formula & space group & system & lab value & theory & remark & result \\
\hline
RuC$_2$ & Pmmn & - & - & DFT-PBE & doubtful: it relaxed to a cell whose proportions differ from the given one's by over 8% & atomic volume 9.8 Å3/atom \\
rock-salt BaS & Fm-3m & - & - & DFT-PBEsol & - & longitudinal acoustic velocity (polycrystalline average) 4.281 km s⁻¹; transverse wave speed c$_T$ in a polycrystalline solid 2.421 km s⁻¹; elastic-constant Debye temperature T$_D$ 253.2 K \\
KBeB3N4 & Pmc21 & - & - & DFT-r2SCAN & - & thermal-conductivity-weighted median phonon mean free path at room temperature from r2SCAN BTE calculations 20.9 nm; isotope-pure κ$_{ph}$ at room temperature, averaged over directions (BTE, r2SCAN) 23.89 W/(m K); Γ$_{4ph}$/Γ$_{total}$ of heat-carrying phonons at room temperature (r2SCAN, BTE) 9 % \\
3-fold coordinated V$_O$ with a neighboring Ti atom in HfO$_2$ for Δμ(O) = −3.9 eV & - & - & - & VASP (PBEsol, Makov-Payne) & - & thermal trap depth of the first electron 1.45 eV; correlation energy (U) 0.344 eV; binding energy (BE) 0.485 eV \\
Mg$_4$PCl$_5$ & C2/m & chlorine-site vacancy (VCl) & - & the study of a defect (r2SCAN+rVV10, against HSE06's band edges) & - & defect formation energy (DFE) with E$_F$ at the center of the band gap, under defect-favoring growth conditions 1.03 eV \\
RbTiO$_2$(OH) & Ama2 & - & - & DFT-r2SCAN & - & ΔH$_f$ -2.42 eV per atom \\
SrCu2 & P6/mmm & - & - & DFT-r2SCAN & - & density 5.40 g/cc; energy relative to competing phases 35 meV per atom; cohesive energy of the solid 3.23 eV per atom; DOS at the Fermi level 0.37 per eV per atom \\
Li6BaNiO6 & R-3m & - & - & DFT-PBE & - & total magnetic moment per atom 0.00 Bohr magnetons per atom \\
Lu$_2$MgRh & Fm$\bar{3}$m & - & - & r2SCAN+rVV10, for the best-conducting or the mean polarisation & - & lowest plasmon energy for the most conductive or the average polarisation 11.04 eV \\
ZrPCl & P3m1 & +1.6% biaxial strain in the (0001) plane, other dimensions held & - & PBE+D3(BJ) & - & mean nearest-neighbor separation 2.588 angstrom; minimum first-shell distance around Zr 2.515 angstrom; maximum first-shell bond length around zirconium 2.734 angstrom \\
LiBi(CO$_3$)$_2$ & P2$_1$/m & - & - & DFT-r2SCAN & - & high-frequency dielectric constant ε$_∞$ (r2SCAN) 3.61 \\
Ho$_2$VO$_4$(PO$_4$) & I$\bar{4}$m2 & - & - & Boltzmann equation in r2SCAN & - & coherence fraction κ$_C$/(κ$_P$ + κ$_C$) at room temperature from r2SCAN BTE calculations 3 %; r2SCAN direction-averaged lattice thermal conductivity κ$_L$ at room temperature 8 W/(m K); ratio of maximum to minimum directional lattice thermal conductivity at room temperature from the Boltzmann transport equation with the r2SCAN functional 1.28; lattice thermal conductivity along the least conductive direction at room temperature (BTE, r2SCAN) 7.32 W/(m K); mean phonon Γ/ω (r2SCAN, 300 K) 1.6 % \\
SbTaSe4 & Cm & sheet, 2 layers & - & PBE+D3(BJ) & - & energy of cleavage 0.46 J/m² \\
HfGe & Fm$\bar{3}$m & - & - & DFT-PBE & - & atomic volume 20.1 Å3/atom \\
CdHgSe2 & P-4m2 & - & - & DFT-PBEsol & - & density 6.840 g/cc; mean nearest-neighbor separation 2.643 angstrom; Hg–neighbour distance averaged over the 4 closest atoms 2.657 angstrom; Cd–neighbour distance averaged over the 4 closest atoms 2.639 angstrom \\
Ga$_2$SeS & - & two-dimensional crystal & - & DFT-HSE06 & - & ionization potential 6.51 eV \\
Zr$_3$Sn$_8$O$_{22}$ & P$\bar{1}$ & - & - & DFT-HSE06 & - & calculated E$_g$ 4.18 eV \\
BiF$_5$ & P4/nbm & - & BiF5 (I4/m): density 5.55 g/cm³ (298 K) & r2SCAN+rVV10 & - & density 7.75 g/cc; energy relative to competing phases 216 meV per atom; cohesive energy of the solid 2.93 eV per atom; DOS at the Fermi level 0.13 per eV per atom \\
CdI$_3$Br & Fddd & - & - & DFT-PBE & - & density 1.33 g/cc; energy relative to competing phases 12 meV per atom; cohesive energy of the solid 1.65 eV per atom \\
Ru2TaGe & C2/m & - & - & DFT-r2SCAN & - & density 12.87 g/cc; energy relative to competing phases 21 meV per atom; cohesive energy of the solid 6.52 eV per atom; DOS at the Fermi level 0.03 per eV per atom \\
RbFeSe$_2$ & C2/c & - & - & r2SCAN+rVV10 & - & CBM effective mass 4.55 m₀ \\
ZrSnO$_4$ & Pca2$_1$ & - & - & DFT-r2SCAN & - & compression modulus 179 GPa \\
Ba$_2$Sb & I4/mmm & - & density 5.23 g/cm³ (La2Sb type, X-ray diffraction) & DFT-r2SCAN & - & density 5.02 g/cc; energy relative to competing phases 28 meV per atom; cohesive energy of the solid 3.29 eV per atom; DOS at the Fermi level 0.38 per eV per atom \\
BaMo$_2$As$_2$ & R$\bar{3}$ & - & - & r2SCAN+rVV10 & - & density 6.02 g/cc; cohesive energy of the solid 4.73 eV per atom; DOS at the Fermi level 0.629 per eV per atom \\
AuCd & P6$_3$/mmc & - & AuCd (Pm-3m): formation enthalpy -37.8 kJ/mol & DFT-PBE & - & ΔH$_f$ -0.16 eV per atom \\
KHP2O6 & P1 & - & - & DFT-r2SCAN & - & ΔH$_f$ -2.14 eV per atom \\
gamma-GeSe & - & - & - & r2SCAN+D4 & - & total magnetic moment per atom 0.00 Bohr magnetons per atom \\
Sm$_2$AlGe$_2$ & Immm & - & - & PET-OMat, quasi-harmonic to first order, on a structure that the potential relaxed and DFT didn't & - & average linear thermal expansion coefficient at room temperature (machine-learning potential) 16.0 ×10⁻⁶ K⁻¹; linear thermal expansion coefficient along the a axis at room temperature from a machine-learning potential 16.5 ×10⁻⁶ K⁻¹; linear thermal expansion coefficient along the b axis at room temperature from a machine-learned potential 25.1 ×10⁻⁶ K⁻¹; α$_c$ (300 K, MLIP) 6.3 ×10⁻⁶ K⁻¹ \\
PtCuAl2 & P2/m & - & - & EAM (force field) & doubtful: it relaxed to a cell whose proportions differ from the given one's by over 8% & atomic volume 14.3 Å3/atom \\
CdCl$_2$ & R$\bar{3}$m & two-dimensional crystal, 2 layers & - & DFT (LDA) & - & energy of cleavage 0.22 J/m² \\
In$_2$GaPAs$_2$ & P3m1 & - & - & DFT-r2SCAN & - & atomic volume 25.7 Å3/atom \\
Lu$_2$InF$_7$ & Cmmm & - & - & DFT-HSE06 & - & total magnetic moment per atom 0.00 Bohr magnetons per atom \\